Sc2PdGa (space group Pmma, orthorhombic) was studied in r²SCAN, where its calculated band gap equals 0.00 eV.

Within r²SCAN, TlMnVS3 (space group Cmcm, orthorhombic) is found to have a calculated band gap of 0.33 eV.

Within GW (G₀W₀@HSE06), Sr3Zn2P4 (space group C2/m, monoclinic) is found to have a calculated band gap of 0.63 eV.

Within HSE, Rb2DyYTe4 (space group P2/m, monoclinic) (remark: 4f levels left out) is found to have a calculated band gap of 1.97 eV.

Within GW (G₀W₀@r²SCAN), Na3MoO3N (space group Pmn21, orthorhombic) is found to have a calculated band gap of 6.13 eV.

Ta2Rh3Au (space group Pm, monoclinic) was studied in GGA-PBEsol, where its calculated band gap equals 0.00 eV.

SnBr2 (space group Pnma, orthorhombic) (+1.5% uniaxial strain along [001]) was studied in evGW@r²SCAN, where its calculated band gap equals 3.81 eV. Experimentally, unstrained SnBr2 (Pnma) has a band gap of 3.4 eV.

Within r²SCAN+rVV10, In2Se3 (space group I41/amd, tetragonal) is found to have a calculated band gap of 0.67 eV. When In2Se3 (phase not stated) is measured, the band gap is 1.25 eV (298 K).

Within HSE, kesterite Cu2ZnGeS4 (space group I-4, tetragonal) is found to have a calculated band gap of 1.91 eV. When it is measured, the band gap is 2.07 eV (300 K, optical transmission).

A (001) slab of KInS (space group Cmcm, orthorhombic) (6.0 Å film) was studied in HSE, where its calculated band gap equals 2.10 eV.

RuCo2NiAl4 (space group P4/mmm, tetragonal) was studied in PBEsol+DMFT, where its calculated band gap equals 0.00 eV.

AlPO4 (space group Imm2) was studied in r²SCAN, where its calculated band gap equals 4.86 eV. Experimentally, AlPO4 (phase not stated) has an optical gap of 8.1 eV.